DFT results

1. CsIO<sub>3</sub> (space group R3m), for T = 300 K: r2SCAN a-axis lattice thermal conductivity of a single 100 nm grain 1.0 W/mK, intragrain lattice thermal conductivity along b for a grain size of 100 nm 1.0 W/mK, lattice thermal conductivity along the c axis within a single 100 nm grain 0.85 W/mK
2. CrRh2, (001) film, about 11 Å thick, with Mo for the outermost Cr: PBEsol average DOS within approximately ±0.2 eV of the Fermi level 0.993 states/eV per atom
3. W9Si (space group P4/mmm): r2SCAN formation energy 0.06 eV per atom
4. C<sub>5</sub>H<sub>5</sub>BF<sub>4</sub>KNO (space group Pbcm): HSE06 calculated smallest direct gap 5.01 eV, calculated fundamental gap including spin–orbit effects 4.98 eV
5. C<sub>4</sub>H<sub>6</sub>CuO<sub>5</sub> (space group Pmn2<sub>1</sub>): r2SCAN+rVV10 shifted to the HSE06 gap a-axis refractive index at 589 nm 1.69, index of refraction along b at a wavelength of 589 nm 1.63, refractive index at 589 nm for light polarized along c 1.63
6. Nb<sub>2</sub>Se<sub>9</sub> (space group P-1), CB electrons: HSE06 + SOC thermopower S with 1e+18 carriers/cm³ at 600 K -695 uV/K, thermopower S with 1e+19 carriers/cm³ at 600 K -496 uV/K, thermopower S with 1e+20 carriers/cm³ at 600 K -300 uV/K, thermopower S with 1e+21 carriers/cm³ at 600 K -114 uV/K
7. TlPmGeS<sub>4</sub> (space group P2<sub>1</sub>/m): r2SCAN+rVV10 shifted to the HSE06 gap index of refraction along b at a wavelength of 589 nm 2.56, index of refraction at 589 nm along a principal axis tilted 38° from a 2.57, 589 nm refractive index for polarization 20° off the c-axis 2.66
8. Sm<sub>2</sub>Cr<sub>2</sub>C<sub>3</sub> (space group C2/m), (001) slab, top layer Sm, then C: r2SCAN (remark: 4f moments left out) μ<sub>loc</sub> (topmost Cr atoms) 0.31 μB
9. CuPtO2 (space group Pmna): r2SCAN valence-band separation E<sub>v1</sub> − E<sub>v2</sub> within the VBM spin channel 0.00 eV
10. Sc<sub>4</sub>NBrCl<sub>4</sub> (space group C2/m): r2SCAN absolute value of eQV_zz/h at the bromine nucleus 147 MHz, highest pure quadrupole resonance frequency of bromine 84.2 MHz
11. MnCr<sub>2</sub>Se<sub>6</sub> (space group C2/m): r2SCAN+rVV10 Fermi-level density of states 0.38 per eV per atom
12. CaMgSb2 (space group Pnma): r2SCAN+rVV10 formation energy -0.78 eV per atom
13. ferruccite (NaBF<sub>4</sub>) (space group Cmcm): LDA atomic volume 10.6 Å³ per atom; vs observed: volume 12.11 Å³/atom (diffraction)
14. TiNbCu<sub>2</sub>Si<sub>4</sub> (space group P4mm): r2SCAN ⟨q<sub>Bader</sub>⟩(Ti) 1.30 e, ⟨q<sub>Bader</sub>⟩(Nb) 1.00 e, ⟨q<sub>Bader</sub>⟩(Cu) -0.24 e, ⟨q<sub>Bader</sub>⟩(Si) -0.46 e
15. SrMgAgZn (space group R3m): r2SCAN V<sub>zz</sub>(Sr) -4.84 ×10²¹ V/m², Sr quadrupolar asymmetry parameter η<sub>Q</sub> 0.00, absolute value of eQV_zz/h at the strontium nucleus 35.7 MHz, highest pure quadrupole resonance frequency of strontium 5.94 MHz, V<sub>zz</sub>(Mg) 2.57 ×10²¹ V/m², Mg quadrupolar asymmetry parameter η<sub>Q</sub> 0.00
16. Ag<sub>2</sub>BiScS<sub>4</sub> (space group P2/m), CB electrons: r2SCAN + SOC (remark: The undoped crystal's own electrons and holes change the coefficient by 10 μV/K or more up to 10¹⁸ per cm³ at 900 K, and the second set's often at heavier doping and lower temperature too. Those values hang on the gap, and on giving electrons and holes the same relaxation time. r2SCAN usually makes a gap too narrow. HSE06 gives these bands a gap of 1.15 eV) thermopower S with 1e+18 carriers/cm³ at 600 K -629 uV/K, thermopower S with 1e+19 carriers/cm³ at 600 K -433 uV/K, thermopower S with 1e+20 carriers/cm³ at 600 K -253 uV/K, thermopower S with 1e+21 carriers/cm³ at 600 K -106 uV/K
17. PbSiTeO<sub>6</sub> (space group P312), using the PbGeTeO<sub>6</sub> cell parameters: DD-PBE0 calculated minimum vertical band gap 4.324 eV
18. Ca<sub>2</sub>Cu<sub>2</sub>Al<sub>3</sub> (space group C2/m): r2SCAN interband imaginary permittivity ε″ at 3 eV 9.5, interband imaginary permittivity ε″ at 5 eV 5.2
19. Hg2PuF4 (space group C2/m): r2SCAN+U number of electrons in occupied 2p states per F atom 5.5, occupied F 2p band centre relative to E<sub>F</sub> -5.25 eV
20. Ba<sub>3</sub>Sn<sub>4</sub>P<sub>6</sub> (space group P2<sub>1</sub>/m): r2SCAN+rVV10 electron DOS effective mass 0.89 m₀, CB effective density of states at 300 K 2.1e+19 cm^-3, energy separation to the next conduction band 0.16 eV, hole effective mass m<sub>p</sub>* 0.84 m₀, m<sub>h</sub>* (DOS) 1.2 m₀, valence-band effective DOS at 300 K 3.3e+19 cm^-3
21. R-3m NaHoS2(0001) on I-42m Ag2BaGeS4(100): r2SCAN+rVV10 ideal work of separation 0.304 J m-2, closest atomic contact across the interface 2.89 Å, interface dipole potential step ΔV -1.24 eV
22. V<sub>3</sub>NiSb<sub>5</sub> (space group P2<sub>1</sub>): r2SCAN+rVV10 formation energy -0.19 eV per atom
23. Rh<sub>2</sub>Pt<sub>8</sub>Sn (space group C2/m): r2SCAN local magnetic moment on Rh 0.83 μB
24. CdZnSe<sub>2</sub> (space group R3m): r2SCAN and r2SCAN+rVV10 (remark: signs depend on the cell's orientation) electro-optic tensor element r<sub>33</sub> -4.24 pm/V, electro-optic tensor element r<sub>22</sub> 2.33 pm/V, electro-optic tensor element r<sub>51</sub> 1.51 pm/V, electro-optic tensor element r<sub>13</sub> 1.23 pm/V
25. PdVS2 (space group P-6m2), (10-10) surface, ending in PdS2 over V and, on the other side, ending in V over PdS2: r2SCAN surface energy averaged over both terminations 1.00 J m-2, mean tensile surface stress τ (in-plane average) 0.2 N/m
26. C11b Hf<sub>2</sub>Cu: r2SCAN orbital-resolved DOS at E<sub>F</sub> for Hf 5d (eV⁻¹ per Hf atom) 0.39, orbital-resolved DOS at E<sub>F</sub> for Cu 3d (eV⁻¹ per Cu atom) 0.058
27. a-ZrO<sub>2</sub>, antimony substitutional on zirconium, site-averaged, E<sub>F</sub> at the VBM, relative to rhombohedral Sb and ω-Zr: r2SCAN (remark: the same calculation in HSE06 failed its lab check; a learned potential made the glass) formation energy E^f[X^q] at q = +1 4.92 eV, formation energy E^f[X^q] at q = 0 7.88 eV, formation energy E^f[X^q] at q = -1 9.74 eV
28. AgAu2 (space group I4/mmm): r2SCAN incompressibility 137 GPa
29. 8H-SiC: r2SCAN frequency of the lowest Γ-point optical mode (negative values denote imaginary frequencies) 115.2 1/cm, mean κ<sub>lat</sub> (T = 300 K) 351.4 W/mK, phonon thermal conductivity κ<sub>ph</sub> in the plane normal to c at 300 K 393.1 W/mK, c-axis phonon thermal conductivity κ<sub>ph</sub> at T = 300 K 267.9 W/mK, lattice thermal conductivity (κ<sub>xx</sub> + κ<sub>yy</sub> + κ<sub>zz</sub>)/3 at 300 K with one isotope per element 397.4 W/mK; vs observed: SiC (4H, P63mc): thermal conductivity 4.9 W/(cm K) (very high purity, lightly n-type), thermal conductivity 345 W/(m K) (single crystal, along c, 300 K, semi-insulating); SiC (6H, P63mc): thermal conductivity 490 W/(m K) (single crystal, in the basal plane, 300 K, high purity)
30. ZnMoN<sub>2</sub> (space group P6<sub>3</sub>mc), (20-25) slab: r2SCAN E<sub>surf</sub> 2.30 J m-2
31. NbAl<sub>4</sub> (space group R-3m): PBEsol average DOS within approximately ±0.2 eV of the Fermi level 0.550 states/eV per atom, direction-averaged Drude plasma frequency 6.809 eV, bare in-plane plasma frequency ω<sub>p</sub>,ab 7.353 eV, ω<sub>p</sub> ∥ c 5.563 eV, ρ × λ (directional average) 7.898 10⁻¹⁶ Ω m², bulk resistivity × MFP, basal plane 7.148 10⁻¹⁶ Ω m²
32. Sc4Nb4F27 (space group P-1), (001) surface, another cut: r2SCAN (remark: perhaps lowered by a distortion) E<sub>surf</sub> 0.48 J m-2